First-principles data

formula	symmetry	case	measured	theory	result
Ta2TiSi2C5	P3m1	(11-20) plane strained biaxially by -4.5%	-	r2SCAN	unit cell dimension a 3.170 Å; lattice parameter c 13.01 Å; crystal density 7.387 g cm⁻³; mean NN distance 1.932 Å; distance from titanium to the closest atom in its first coordination shell 1.948 Å; longest Ti–neighbour distance in the first coordination sphere 2.042 Å
C4H6N6O3	C2/c	under an applied pressure of 1 GPa	C4H6N6O3 (C2/c): a = 12.844, b = 8.919, c = 6.988 Å (100 K, X-ray diffraction, on the paper's own axes)	HSE06+D3	unit cell dimension a 12.58 Å; lattice constant b 8.764 Å; lattice parameter c 6.810 Å; crystal density 1.796 g cm⁻³; mean NN distance 1.144 Å; distance from carbon to the closest atom in its first coordination shell 1.289 Å
antifluorite K2Se	Fm-3m	-	a = 7.69 Å (cF12)	rVV10	unit cell dimension a 7.668 Å
TaNbCN	P3m1	-	-	r2SCAN	unit cell dimension a 2.999 Å; lattice parameter c 5.734 Å; crystal density 11.15 g cm⁻³; mean NN distance 2.239 Å; shortest interatomic contact 2.232 Å
Ti2CS MAX phase	-	-	a = 3.204, c = 11.211 Å (hexagonal 211 MAX phase, ceramic)	MS2	unit cell dimension a 3.194 Å; lattice parameter c 11.212 Å
Ti2Rh2Co3Ni	Fmmm	-1.2% uniaxial strain along [001]	-	r2SCAN	unit cell dimension a 7.252 Å; lattice constant b 7.338 Å; lattice parameter c 7.275 Å; crystal density 9.215 g cm⁻³; mean NN distance 2.568 Å; distance from cobalt to the closest atom in its first coordination shell 2.568 Å
AgH2OCl	Pmma	-	-	r2SCAN	unit cell dimension a 6.174 Å; lattice constant b 4.073 Å; lattice parameter c 5.506 Å; crystal density 3.870 g cm⁻³; mean NN distance 1.530 Å; distance from chlorine to the closest atom in its first coordination shell 2.230 Å
KTaO3 (potassium metatantalate)	Pm-3m	point defect Li_{Ta}, 1 in every 8 substituted	-	r2SCAN	unit cell dimension a 4.007 Å; ⟨dNN⟩ (dopant site, 6-fold coordination) 2.085 Å; per-atom volume change ΔV/V0 1.236 %
La2Te2S	R-3m	(0001) plane strained biaxially by +1.5%	-	HSE06+D3	unit cell dimension a 4.537 Å; lattice parameter c 30.58 Å; crystal density 5.164 g cm⁻³; mean NN distance 3.100 Å; distance from lanthanum to the closest atom in its first coordination shell 3.089 Å; longest La–neighbour distance in the first coordination sphere 3.143 Å
TaNb12Sb3	Pmmm	point defect Ti_{Nb} (site 3 of 5), x_Ti = 8.33%	-	r2SCAN	unit cell dimension a 5.272 Å; lattice constant b 5.286 Å; lattice parameter c 10.54 Å; ⟨dNN⟩ (dopant site, 14-fold coordination) 3.060 Å; per-atom volume change ΔV/V0 -0.365 %
COS (carbonyl sulphide)	R3m	under an applied pressure of 8 GPa	COS (F0_2, R3m) at ambient pressure: a = 6.21, c = 5.87 Å (below 135 K)	HSE06+D3	unit cell dimension a 5.311 Å; lattice parameter c 5.435 Å; crystal density 2.254 g cm⁻³; mean NN distance 1.285 Å; distance from sulfur to the closest atom in its first coordination shell 1.534 Å; longest S–neighbour distance in the first coordination sphere 1.534 Å